Crystal, Space group, System, Method, Remark, Result, measured
La₂VPt₃Si₄, "P4̄m2, No. 115", -, DFT-r2SCAN, -, largest sphere-integrated spin magnetic moment 1.93 μB, -
C6H13FO5, P21, -, r2SCAN+rVV10, -, avg. Bader charge (C) 0.51 e; avg. Bader charge (H) 0.28 e; avg. Bader charge (O) -1.20 e; avg. Bader charge (F) -0.68 e, -
Rh6B3As, P21/m, -, DFT-HSE06, -, calculated energy gap 0.0 eV, -
epsilon-MoO₃, -, -, r2SCAN+rVV10, without LO-TO splitting, highest phonon wavenumber at q = 0 (without LO–TO splitting) 1048 cm⁻¹, "MoO3 (α, orthorhombic, Pnma): highest zone-centre phonon = 995 cm⁻¹ (powder, Raman-active modes only, Raman scattering)"
YVO4, Cmcm, "F on O's site, site 8f at 0 0.26 0.06", DFT-HSE06, -, ε(0/+1) − E_v 3.08 eV; E_c − ε(0/+1) 1.79 eV, -
BaAg2SiS4, I222, -, DFT-r2SCAN, -, elastic stiffness constant C11 107 GPa; elastic stiffness constant C12 45.8 GPa; elastic stiffness constant C13 38.2 GPa; elastic stiffness constant C22 47.7 GPa; elastic stiffness constant C23 30.0 GPa; elastic stiffness constant C33 59.1 GPa, -
NiAs-type TiSe, -, +2% biaxial strain in the (11-20) plane, HISS, doubtful, average band velocity magnitude at E_F 3.329 10⁵ m/s, -
zircon-type ZrSiO₄, "I4₁/amd, No. 141", "vacancy-mediated N diffusion on the O sublattice, singly positive", DFT-HSE06, "In r2SCAN a form with the empty site further from the guest, or the host further rearranged, lies up to 0.5 eV below the lowest compact form; The r2SCAN search in 96 sites also met a path whose top is at only about 1.8 eV", migration barrier along [1 0 0] 2.17 eV; highest transition-state energy among solute hops 2.17 eV, -
BaSrZn2Si2, P-3m1, -, DFT-r2SCAN, -, mean Bader basin volume V_Bader of Ba 28.2 Å^3; mean Bader basin volume V_Bader of Sr 19.9 Å^3; mean Bader basin volume V_Bader of Zn 21.0 Å^3; mean Bader basin volume V_Bader of Si 30.9 Å^3, -
CsPb(CO₃)F, "P6̄m2, No. 187", -, r2SCAN shifted to the HSE06 gap+SOC, -, ordinary refractive index at 589 nm 1.91; refractive index n in the crystallographic c direction at λ = 589 nm 1.77, -
SrLaCrO₄, "I4mm, No. 107", "(100) face, SrLaCrO₄-terminated, with SrLaCrO₄ beneath", r2SCAN+U, -, m_loc of the uppermost Cr sites 2.28 μB, -
amorphous Hf60Zr28Ti12 oxide, -, -, r2SCAN+rVV10, a learned potential made the glass, specific heat capacity in the harmonic approximation at 500 K 0.391 J/(g K); specific heat capacity in the harmonic approximation at 600 K 0.405 J/(g K), -
Mo4Re, I4/m, -, PET-OMat-S (machine-learned potential), -, bulk elastic modulus 262 GPa, -
SrPtRhO6, P312, -, DFT-r2SCAN, -, strontium electric field gradient (V_zz) -4.40 ×10²¹ V/m²; Sr quadrupolar asymmetry parameter η_Q 0.00; Sr quadrupolar coupling constant C_Q (absolute value) 32.4 MHz; highest-frequency Sr NQR line 5.40 MHz; rhodium electric field gradient (V_zz) 3.51 ×10²¹ V/m²; Rh quadrupolar asymmetry parameter η_Q 0.00, -
PaTaVO₆, "P3̄1c, No. 163", -, r2SCAN+U, -, density-of-states mass of conduction electrons 32 mₑ; N_c at 300 K 4.6e+21 cm^-3; separation between the lowest conduction band and the next one of the same spin 0.00 eV; hole effective mass m_p* 30 mₑ; hole density-of-states effective mass 22 mₑ; effective DOS N_v (T = 300 K) 2.6e+21 cm^-3, -
CaFe2O4, Fd-3m, -, r2SCAN+U, -, mean Bader basin volume V_Bader of Ca 13.0 Å^3; mean Bader basin volume V_Bader of Fe 8.0 Å^3; mean Bader basin volume V_Bader of O 14.1 Å^3, -
TiRu7, Fm-3m, -, r2SCAN-L, -, DOS within ~0.2 eV of E_F 1.121 states/eV per atom, -
MgTiIrIn, F-43m, -, PET-OMAD-S (machine-learned potential), -, volume 16 Å3/atom, -
Y3Ni2AuIn3, P31m, "La substituting for Y, 1 in 9", DFT-r2SCAN, -, ΔE_sub 0.2 eV, -
C₅H₅NO₃, "Pnma, No. 62", at 2 GPa, r2SCAN+D3(BJ), -, maximum distance from C to its first-shell neighbors 1.467 Å; volumetric strain -9.384 %, -
Ir, C2/m, -, DFT-r2SCAN, -, volume 15 Å3/atom, Ir (Fm-3m): volume = 14.15 Å³/atom (diffraction)
Tl₃ClBr₂, "Immm, No. 71", "(100) face, 11.5 Å film", PET-OMAD-S (machine-learned potential), -, surface energy 0.2 J/m^2, -
C₁₁H₁₃FN₂O₅, "P1̄, No. 2", -, r2SCAN+rVV10, -, bulk elastic modulus 19 GPa, -
LuRhO₃ perovskite, -, -, DFT-r2SCAN, -, ω_max 670 cm⁻¹; highest Γ-point LO phonon wavenumber 670 cm⁻¹; phonon band center 347 cm⁻¹; Θ_D from the first moment of the phonon DOS 665 K; widest phononic band gap 7 cm⁻¹; zero-point vibrational energy 64.5 meV/atom, -
ZrSb, "Cmcm, No. 63", "(021) face, Zr-terminated, with Sb and 2 Zr beneath", DFT-r2SCAN, -, vacuum work function 3.8 eV, -
2H-CaGe₂, -, "(0001) face, Ge-terminated, with Ge and Ca beneath and, on the other side, Ca-terminated, with Ge beneath", DFT-r2SCAN, -, mean E_surf 1.21 J/m^2; average isotropic surface stress (positive = tensile) 0.0 N/m, -
HoRuB₄, "Pbam, No. 55", -, DFT-r2SCAN, -, elastic stiffness constant C44 178 GPa; elastic stiffness constant C55 186 GPa; elastic stiffness constant C66 229 GPa, -
Lu₂C₃N₆, "R32, No. 155", -, DFT-HSE06, -, formation energy from the elements -0.8 eV atom⁻¹, -
Co₂B, "I4/mcm, No. 140", at 7.5 GPa, DFT-PBEsol, -, volume 8 Å3/atom, Co2B (I4/mcm) at ambient pressure: volume = 8.85 Å³/atom (diffraction)
FrSm(SeO₄)₂, "P3̄, No. 147", -, DFT-r2SCAN, -, VB1–VB2 splitting 0.00 eV, -
Ra₂LaCu₂CoO₇, "Pmmm, No. 47", -, r2SCAN+U, -, nearest-neighbour bond length d(Co–O) 1.79 Å; nearest-neighbour bond length d(Cu–O) 1.98 Å; nearest-neighbour bond length d(La–O) 2.52 Å; nearest-neighbour bond length d(Ra–O) 2.83 Å, -
SrLaAgSe₂S, "Cmcm, No. 63", holes in the valence band, HSE06+SOC, -, "S (600 K, doping 1e+18 cm⁻³) 633 μV/K; S (600 K, doping 1e+19 cm⁻³) 436 μV/K; S (600 K, doping 1e+20 cm⁻³) 246 μV/K; S (600 K, doping 1e+21 cm⁻³) 105 μV/K", -